First-principles data

Calculations on interstitial Zn in MgZn7O8 (Cm) with r²SCAN with HSE06 band edges (remark: further charges may be stable) yield a transition level above valence band (+2/+1) of 2.64 eV, a transition level below conduction band (+2/+1) of 0.18 eV, a transition level above valence band (+1/0) of 2.77 eV and a transition level below conduction band (+1/0) of 0.04 eV. With PET-MAD-S 1.6 (machine-learned potential), we obtain for InCuSeS (Pmm2, No. 25) (superlattice, 3/3 stacking) a shear modulus (Hill average) of 23.14 GPa, a Young's modulus (Hill average) of 61.94 GPa, a Poisson's ratio (Hill average) of 0.338, a longitudinal speed of sound in a polycrystal of 4.240 km/s, a transverse speed of sound in a polycrystal of 2.096 km/s and an elastic Debye temperature of 247.0 K. With r²SCAN, we obtain for FePTe (P2_1/c, No. 14) a mean distance from the Te site to its 4 nearest neighbours of 2.577 Å. Calculations on Tl2Hf5N3 (R-3m, No. 166) with r²SCAN yield a formation energy of -1.22 eV/atom. Calculations on Ag2Pd5Th (I4/mmm, No. 139) with r²SCAN+rVV10 yield a net magnetic moment of 0.00 μB/atom. With r²SCAN+rVV10, we obtain for AlBa2 (C2/m, No. 12) a largest atomic moment of 0.12 μB, a magnetisation of 0.06 T and a size of the spin polarisation at Fermi level of 53 %. Calculations on Pb2MnWO6 (lead manganese tungstate) (Fm-3m, No. 225) with r²SCAN+U yield a net magnetic moment of 0.00 μB/atom. With Tersoff (force field), we obtain for wurtzite gallium nitride (P6_3mc, No. 186) (under biaxial strain of +1% in the (10-10) plane) (remark: without LO-TO splitting) a highest zone-center phonon frequency of 777 cm-1. When unstrained GaN (P63mc) is measured, the highest zone-centre phonon is 692 cm⁻¹ (300 K, inelastic x-ray scattering).